DFT results

C16 Zr2Ni [I4/mcm], compare: mixture
functional: DFT (LDA)
DFT-LDA atomic volume: 17.15 Å³ per atom
E_form calculated within the LDA: -0.361 eV atom⁻¹
measured: volume 18.32 Å³/atom (diffraction), formation enthalpy -93.61 kJ/mol (298 K, direct synthesis calorimetry)